Computed values

Formula, Symmetry, Case, expt., Theory, Remark, Volume [Å^3/atom]
FeNi14Ge, Amm2, -, -, r2SCAN, -, 10.8
Ca2Co2SiN, Immm, "biaxial ε∥ = -1%, (010) plane", -, PBEsol, -, 15.9
orthorhombic MgSiN2, -, -, -, r2SCAN+D4, -, 10.5
Rb2AgAs3Se6, P21/c, -, volume 29.29 Å³/atom (diffraction), r2SCAN+rVV10, -, 29.1
Ga4B3N7, R3, -, -, MACE-MPA-0 (machine-learned potential), -, 8.8
ScTa2Ga4, I4/mmm, "biaxial ε∥ = +0.75%, (001) plane", -, r2SCAN+SOC, -, 17.3
Y2ScInN4, P4/mmm, "biaxial ε∥ = -1.5%, (001) plane", -, vdW-DF3-opt1, -, 13.0
PtCuAl2, I4/mmm, -, -, vdW-DF2, -, 14.9
W3GeSi5, I4mm, -, -, PBEsol, -, 13.6
La3BiO3, C2/m, -, -, r2SCAN, -, 22.6
Pb8ZrTi7O32, Fmm2, -, -, HSE06, -, 12.1
BaMgRhAl2, P4/mmm, -, -, r2SCAN, -, 23.6
Ca3GaN3, P21/c, -, -, r2SCAN, -, 14.8
MgMn2Au2Sn, Imm2, -, -, SevenNet-0 (machine-learned potential), not the ground state, 19.1
AlSbSSe3, P1, -, -, PBEsol, -, 27.5
Ca4RuN4, P-1, -, -, r2SCAN+rVV10, -, 15.0